Formula; Space group; measured; Method; Remark; Formation energy [eV per atom]
Pb3Mg3S2Se4; Cm, no. 8; -; SevenNet-l3i5 (machine-learned potential); -; -0.83
InGaO2; R-3m; -; r²SCAN; -; -1.64
Mg2SiTe3Se; Cm, no. 8; -; r²SCAN; -; -0.72
HgGe2O5; P-1, no. 2; -; SCAN; doubtful: it includes the strain energy of another functional's geometry; -1.42
Ga4NP2As; Pmm2, no. 25; -; HSE; doubtful: it includes the strain energy of another functional's geometry; -0.37
MoRh5 intermetallic; Cmmm, no. 65; -; r²SCAN; -; -0.18
Ti5Pd4In intermetallic; Pmmm, no. 47; -; r²SCAN; -; -0.47
FeNi2Pt6 intermetallic; P42/mnm, no. 136; -; r²SCAN; -; -0.21
Ti12Al3Sb (titanium aluminum antimonide); Pmmm, no. 47; -; r²SCAN; -; -0.28
CaAl2O4 (calcium aluminum oxide); P21/m, no. 11; CaAl2O4 (P21/c): formation enthalpy = -2327 kJ/mol (298 K); r2SCAN+rVV10; -; -3.38
Ag4TeO5; I4/m, no. 87; -; r²SCAN; -; -0.53
BaRuCuGe2; I-4m2; -; revTPSS; -; -0.35
BaRh2As (barium rhodium arsenide); R-3m, no. 166; -; SG4; -; -0.53
Tl3SCl; C2/m, no. 12; -; r2SCAN+rVV10; -; -0.68
Sn4AsTe2Se; P2/m, no. 10; -; r2SCAN+rVV10; -; -0.24
Rb2CaPbF6; Fm-3m; -; r²SCAN; -; -3.18
Na4NpO5 (sodium neptunium oxide); I4/m, no. 87; formation enthalpy = -2300 kJ/mol (298.15 K, solution calorimetry); r2SCAN+rVV10; -; -2.46
Mo2Ti3Hf2N7; R3m; -; r2SCAN+rVV10; -; -1.49
La2Ag3ZnSn4; P-4m2; -; r²SCAN; -; -0.46
Y3Mg3IrCu2; P-62m; -; r²SCAN; -; -0.34
Lu2GaSbO7; Imma, no. 74; -; r²SCAN; -; -2.78
MgZn2O3 (magnesium zinc oxide); P-3m1, no. 164; -; RPA@r2SCAN; -; -2.12
BiInTe2 (bismuth indium telluride); R-3m, no. 166; -; r2SCAN+rVV10; -; -0.29
InBrCl2; P-1; -; r2SCAN+rVV10; -; -1.31